[PET-OMAD-S (machine-learned potential)] potassium palladium bromide K2PdBr4 in P4/mmm: entropy at 298.15 K = 327.60 J/(mol K)
[DFT-PBEsol] delafossite ScCuO2 in R-3m: entropy at 298.15 K = 88.64 J/(mol K)
[r2SCAN+rVV10, harmonic, at constant volume] PdCl2 in C2/m: C_V(298 K) from r2SCAN harmonic phonons = 68.7 J/(mol K); vs measured: PdCl2 (phase not stated): heat capacity 75.3 J/(mol K) (298.15 K)
[DFT-PBEsol] xenotime YPO4 in I41/amd: lowest q = 0 optical phonon frequency ν_opt (minus sign if imaginary) = 112.1 1/cm, coefficient of linear expansion at 300 K averaged over the three principal axes = 4.630 ppm/°C, linear thermal expansion coefficient perpendicular to the c axis at 300 K = 4.338 ppm/°C, c-axis coefficient of thermal expansion (CTE) at 300 K = 5.215 ppm/°C, Gruneisen gamma at 300 K = 0.847, C_p(300 K) = 100.62 J/(mol K); vs measured: linear thermal expansion coefficient 5.7 10⁻⁶/K (zircon, 298 to 1273 K, dilatometer), linear thermal expansion coefficient 6.2 10⁻⁶/K (zircon, 293 to 1273 K, dilatometer), linear thermal expansion coefficient 5.9 10⁻⁶/K (zircon, along c, 293 to 793 K, high-temperature XRD), heat capacity 99.24 J/(mol K) (298.15 K, experimental value quoted from Gavrichev et al. 2010)
[DFT-PBEsol] strontiofluorite (SrF2): lowest q = 0 optical phonon frequency ν_opt (minus sign if imaginary) = 216.6 1/cm, coefficient of linear expansion at 300 K averaged over the three principal axes = 17.83 ppm/°C, Gruneisen gamma at 300 K = 1.683, C_p(300 K) = 69.78 J/(mol K), entropy at 298.15 K = 82.05 J/(mol K); vs measured: linear thermal expansion coefficient 17.5 10⁻⁶/K (270 K, interferometry), Grüneisen parameter 1.637 (fluorite, 295 K), heat capacity 69.9 J/(mol K) (295 K), standard entropy 82.1 J/(mol K) (298 K)
[DFT-PBEsol] ordered Cd0.5Mg0.5Te in R3m: lowest q = 0 optical phonon frequency ν_opt (minus sign if imaginary) = 33.70 1/cm, coefficient of linear expansion at 300 K averaged over the three principal axes = 4.733 ppm/°C, Gruneisen gamma at 300 K = 0.469, C_p(300 K) = 47.92 J/(mol K), entropy at 298.15 K = 85.76 J/(mol K)
[PET-OMAD-S (machine-learned potential)] antifluorite K2O in Fm-3m: lowest q = 0 optical phonon frequency ν_opt (minus sign if imaginary) = 153.3 1/cm, coefficient of linear expansion at 300 K averaged over the three principal axes = 40.50 ppm/°C, Gruneisen gamma at 300 K = 2.089, C_p(300 K) = 76.47 J/(mol K), entropy at 298.15 K = 106.95 J/(mol K); vs measured: heat capacity 72 J/(mol K) (298 K), standard entropy 94.14 J/(mol K) (298 K)
[PET-OMat, harmonic (on a structure that the potential relaxed and DFT didn't)] rubidium barium gadolinium hydride RbBaGdH6 in P-6: upper edge divided by lower edge of the lowest-frequency gap in the phonon spectrum computed with a machine-learning force field (1 without a gap) = 2.85, E_ZP (ML potential) = 101.3 meV/atom, vibrational entropy at 298 K by a learned potential = 170.1 J/(mol K), harmonic phonon heat capacity at 298 K calculated with a machine-learned potential = 129.6 J/(mol K)
[PBEsol, harmonic] thallium thorium fluoride Tl2ThF6 in P-62m: PBEsol first phonon gap edge ratio (upper/lower, 1 if gapless) = 1.07, PBEsol zero-point energy = 33.4 meV/atom, vibrational entropy at 298 K (PBEsol) = 332.1 J/(mol K), constant-volume heat capacity at 298 K (PBEsol, harmonic approximation) = 207.0 J/(mol K)
[DFT-PBEsol] B2 AlCo, at p = 12 GPa: coefficient of linear expansion at 300 K averaged over the three principal axes = 6.919 ppm/°C, Gruneisen gamma at 300 K = 1.550, C_p(300 K) = 42.40 J/(mol K), entropy at 298.15 K = 38.32 J/(mol K); vs measured: AlCo (cubic, Pm-3m) at ambient pressure: standard entropy 54.4 J/(mol K) (298 K)
[PBEsol, quasi-harmonic to first order, at constant pressure] Ti2BN in Cmcm: C_p at 300 K (PBEsol) = 71.6 J/(mol K)
[PBEsol, quasi-harmonic to first order, at constant pressure, with the electrons' part, if any] Zr5SiSb3 in P63/mcm: C_p at 300 K (PBEsol) = 216.0 J/(mol K)